Calculated properties

DFT-PBEsol run on Sn4STe3 in R-3m, uniaxial [11-20] strain of +2%, laterally clamped finished: minimum optical phonon frequency ω_min at the Γ point (imaginary modes negative) = -47.83 cm⁻¹
SevenNet-l3i5 (machine-learned potential) run on LiAgGa2S4 in I-42m, (001) plane strained biaxially by +2.4%, remaining dimensions unchanged finished: minimum optical phonon frequency ω_min at the Γ point (imaginary modes negative) = 61.04 cm⁻¹
PET-OMat-S (machine-learned potential) run on Y3Ga3Zn2N2 in R-3m finished: minimum optical phonon frequency ω_min at the Γ point (imaginary modes negative) = -64.61 cm⁻¹
DFT-HSE06 run on Ba2ScTaO6 in P4/mmm finished: minimum optical phonon frequency ω_min at the Γ point (imaginary modes negative) = 57.22 cm⁻¹
DFT-PBEsol run on Cu4ZrS4 in I-42m, under biaxial strain of -0.8% in the (110) plane finished: minimum optical phonon frequency ω_min at the Γ point (imaginary modes negative) = 59.45 cm⁻¹, ε_∞ (isotropic average) = 9.309, isotropically averaged refractive index n(λ → ∞) = 3.051
PET-OMat-S (machine-learned potential) run on NbZrAg in I4mm finished: minimum optical phonon frequency ω_min at the Γ point (imaginary modes negative) = 98.37 cm⁻¹
DFT-r2SCAN run on Sn3Si7 in I-4m2, at a pressure of 1.5 GPa finished: minimum optical phonon frequency ω_min at the Γ point (imaginary modes negative) = 35.57 cm⁻¹
PET-OMAD-S (machine-learned potential) run on Rb3NaAuICl2 in Pm, +0.75% shear strain between [100] and [010] finished: minimum optical phonon frequency ω_min at the Γ point (imaginary modes negative) = 27.75 cm⁻¹
MACE-MPA-0 (machine-learned potential) run on YNi3Cu2 in P6/mmm, under biaxial strain of -0.75% in the (0001) plane finished: minimum optical phonon frequency ω_min at the Γ point (imaginary modes negative) = 59.24 cm⁻¹
DFT-PBEsol run on Ca2ScS3 in P-3m1 finished: minimum optical phonon frequency ω_min at the Γ point (imaginary modes negative) = 138.4 cm⁻¹
DFT-PBEsol run on 3R-CuAlO2, under biaxial strain of +0.5% in the (10-10) plane finished: minimum optical phonon frequency ω_min at the Γ point (imaginary modes negative) = 154.6 cm⁻¹, average lattice thermal conductivity at 300 K = 59.48 W/(m K), in-plane (⊥ c) lattice thermal conductivity at 300 K = 53.09 W/(m K), c-axis κ_lat at 300 K = 72.27 W/(m K), average lattice thermal conductivity of the isotopically pure crystal at 300 K = 60.35 W/(m K); vs experiment: unstrained CuAlO2 (delafossite, R-3m): thermal conductivity 3.5 W/(m K) (298 K, bulk material), thermal conductivity 3.5 W/(m K) (298 K)
DFT-PBEsol run on W8Hg in I4/mmm, ε_[001] = +3.6%, uniaxial finished: minimum optical phonon frequency ω_min at the Γ point (imaginary modes negative) = 68.48 cm⁻¹
DFT-r2SCAN run on Ca2As2O7 in C2/m, with the lattice vectors of Ca2Ta2O7 finished: minimum optical phonon frequency ω_min at the Γ point (imaginary modes negative) = -60.95 cm⁻¹, ε_∞ (isotropic average) = 2.833, isotropically averaged refractive index n(λ → ∞) = 1.683
DFT-r2SCAN run on Sc2YGaN4 in C2/m finished: minimum optical phonon frequency ω_min at the Γ point (imaginary modes negative) = -104.8 cm⁻¹, ε_∞ (isotropic average) = 8.721, isotropically averaged refractive index n(λ → ∞) = 2.953
DFT-PBEsol run on BeHg2STe2 in P63mc finished: minimum optical phonon frequency ω_min at the Γ point (imaginary modes negative) = 10.37 cm⁻¹
DFT-r2SCAN run on In2Ga4PAs5 in Pmm2, -3.6% uniaxial strain along [001], other dimensions held finished: minimum optical phonon frequency ω_min at the Γ point (imaginary modes negative) = 51.33 cm⁻¹
PET-MAD-S 1.6 (machine-learned potential) run on In2Ga3BN6 in Pmm2 finished: minimum optical phonon frequency ω_min at the Γ point (imaginary modes negative) = -227.4 cm⁻¹
DFT-PBEsol run on NiAs-type BaO, uniaxial [1-100] strain of +2.4%, laterally clamped finished: minimum optical phonon frequency ω_min at the Γ point (imaginary modes negative) = 77.38 cm⁻¹, ε_∞ (isotropic average) = 4.625, isotropically averaged refractive index n(λ → ∞) = 2.151; vs experiment: unstrained BaO (Fm-3m): electronic permittivity 3.83, refractive index 1.98 (at 589.3 nm, 293 K)
DFT-r2SCAN run on SrCaO4 in P2/c finished: minimum optical phonon frequency ω_min at the Γ point (imaginary modes negative) = 95.47 cm⁻¹
MACE-MPA-0 (machine-learned potential) run on Mo2PtB2 in Immm finished: minimum optical phonon frequency ω_min at the Γ point (imaginary modes negative) = 105.1 cm⁻¹
MACE-MPA-0 (machine-learned potential) run on WSi in P2_13 finished: minimum optical phonon frequency ω_min at the Γ point (imaginary modes negative) = 86.22 cm⁻¹
SevenNet-0 (machine-learned potential) run on PtZn7 in Fm-3m finished: minimum optical phonon frequency ω_min at the Γ point (imaginary modes negative) = 49.90 cm⁻¹
DFT-PBEsol run on ZrSe in P-6m2, with the lattice vectors of ZrTe finished: minimum optical phonon frequency ω_min at the Γ point (imaginary modes negative) = 132.5 cm⁻¹
PET-MAD-S 1.6+D3(BJ) (machine-learned potential) run on In4AlAs4Sb in R3m, under +0.75% shear between [1-100] and [11-20] finished: minimum optical phonon frequency ω_min at the Γ point (imaginary modes negative) = 29.83 cm⁻¹